compound; space group; case; functional; remark; result; expt.
PdSiSr; P2_13; -; PBEsol with the coupling to phonons; -; electronic heat capacity coefficient γel 1.72 mJ/(mol K²); -
ZrS2; Fm-3m; -; SCAN; doubtful: it includes the strain energy of another functional's geometry; enthalpy of formation -1.52 eV/atom; ZrS2 (hexagonal, P-3m1): formation enthalpy = -577.4 kJ/mol (298 K)
Ca3CoMn6O16; Cm; -; DFT-r2SCAN; -; "ρ_calc 4.40 g/cm^3; crystal binding energy relative to isolated atoms 5.23 eV/atom"; -
Al2Nb3W3; R32; -; DFT-PBE; -; enthalpy of formation -0.11 eV/atom; -
cubic AgCl6Cs2Sb; -; -; DFT-PBEsol; -; harmonic mean of the directional hole effective masses 0.366 mₑ; -
AgBr6Cs2P; Fm-3m; -; r²SCAN+rVV10; -; electron effective mass 0.26 mₑ; -
GaNbO6Sr2; R-3; -; DFT-r2SCAN; -; r2SCAN electronic dielectric constant 4.39; -
Br2NbSe2; P-1; -; DFT-HSE06; -; computed E_gap 1.70 eV; -
Pb6Sn; R-3m; -; PBEsol with the coupling to phonons; -; electronic heat capacity coefficient γel 17.57 mJ/(mol K²); -
Co4Fe3Ga; R-3m; -; DFT-r2SCAN; -; enthalpy of formation -0.24 eV/atom; -
Li2NbO6Os; R3; -; DFT-r2SCAN; -; "max. atomic moment 1.24 μB; magnetic polarization J 0.00 T; energy gain of the FM state over the most stable alternative spin configuration -91.7 meV per magnetic atom"; -
3R-AgGaO2; -; -; PET-OMAD-S (machine-learned potential); -; "elastic constant C44 14.50 GPa; Poisson's ratio from the Hill-averaged bulk and shear moduli 0.358"; -
NaNi2O4; R-3m; -; DFT-r2SCAN; -; "ρ_calc 4.44 g/cm^3; crystal binding energy relative to isolated atoms 4.35 eV/atom"; -
BGaP2; P-4m2; -; PET-OMAD-S (machine-learned potential); -; V/N 15.4 A^3/atom; -
CTiZr; F-43m; -; DFT-r2SCAN; -; "ρ_calc 5.38 g/cm^3; signed distance to the hull of all other phases (positive above) 52 meV atom⁻¹; crystal binding energy relative to isolated atoms 6.69 eV/atom; total DOS at the Fermi energy 0.32 per eV per atom"; -
antiperovskite CMgNi3; -; -; PW91; -; near-Fermi-level density of states (DOS, window half-width ≈ 0.2 eV) 0.878 states/eV per atom; -
Ba3In2P4; Pnnm; -; DD-RSH-CAM with spin-orbit coupling; -; computed E_gap 1.23 eV; -
Cl4KNbO; C2; -; r²SCAN+rVV10; -; "frequency of the highest optical mode at q = 0 neglecting LO–TO splitting 733 cm-1; frequency of the most intense Raman mode in the 120–400 cm⁻¹ range 344 cm-1; Raman scattering efficiency of the strongest peak in the 120–400 cm⁻¹ range 305.9 10⁻⁹ per cm and steradian; total Raman scattering efficiency in the 120–400 cm⁻¹ range (excluding LO modes) 1030.3 10⁻⁹ per cm and steradian; area of the dominant Raman band in the 120–400 cm⁻¹ window normalised to the whole-spectrum area 16 %"; -
C2TaV; P-6m2; -; DFT-r2SCAN; without LO-TO splitting; highest optical phonon frequency at Γ 780 cm-1; -
Hf2O7PbSr2; I4/mmm; -; DFT-r2SCAN; -; "ρ_calc 7.97 g/cm^3; signed distance to the hull of all other phases (positive above) 109 meV atom⁻¹; crystal binding energy relative to isolated atoms 6.40 eV/atom"; -
rock-salt CaS; Fm-3m; at 2 GPa; AM05; -; computed direct band gap 2.978 eV; CaS (Fm-3m) at ambient pressure: smallest direct gap = 5.3 eV
CsNbO6U; P2_1/c; -; DFT-r2SCAN; -; "ρ_calc 5.43 g/cm^3; signed distance to the hull of all other phases (positive above) -21 meV atom⁻¹; crystal binding energy relative to isolated atoms 6.32 eV/atom"; -
A15 GeNb3; Pm-3n; -; DFT-r2SCAN; the magnetic order is undecided; "max. atomic moment 0.09 μB; magnetic polarization J 0.09 T; abs((N_↑ − N_↓)/(N_↑ + N_↓)) at EF 9 %; energy gain of the FM state over the most stable alternative spin configuration 1.5 meV per magnetic atom"; -
AlOBr; P21/c; -; DFT-HSE06; -; computed E_gap 4.81 eV; -
BaBeN3Np; Cmcm; -; DFT-r2SCAN; -; "ρ_calc 7.85 g/cm^3; crystal binding energy relative to isolated atoms 5.38 eV/atom"; -
β-Li3N; -; -; DFT-r2SCAN; -; "ρ_calc 1.714 g/cm^3; mean nearest-neighbour (NN) spacing 2.046 Å; cell length a 3.524 Å; cell parameter along the c axis 6.276 Å; ⟨d⟩ from the N site to its 11 NNs 2.185 Å"; "a = 3.562, c = 6.336 Å (293 K, powder X-ray diffraction); Li3N (P6/mmm): density = 1.28 g/cm³"
As2MgMo; P6_3/mmc; -; DFT-r2SCAN; -; magnetization M 0.00 μB/atom; -
CaAuIn2; Cmcm; -; DFT-r2SCAN; -; r2SCAN square-wire resistivity ρ (w = 8 nm, T = 300 K) 33.0 uOhm cm; -
CMoN2Ti2; I4/mmm; -; PET-MAD-S 1.6 (machine-learned potential); -; lowest zone-center optical phonon frequency (negative if imaginary) -25.23 cm-1; -
FSZr; Pmmn; -; r²SCAN+rVV10; -; "smallest eigenvalue of the plasma frequency tensor 0.26 eV; flat-surface absorptance averaged over the solar spectrum 60 %; plasmonic FOM (−Re ε/Im ε) at 633 nm 0.00; reflectivity at 633 nm 42 %"; -
SrTa2O6; Cmcm; -; DFT-r2SCAN; -; V/N 14.3 A^3/atom; SrTa2O6 (Pnma): volume = 13.12 Å³/atom (diffraction)
F3In; R-3c; temperature: 300; Boltzmann equation in PBEsol; -; average phonon thermal conductivity at 300 K from Boltzmann transport with the PBEsol functional 3.83 W/m·K; -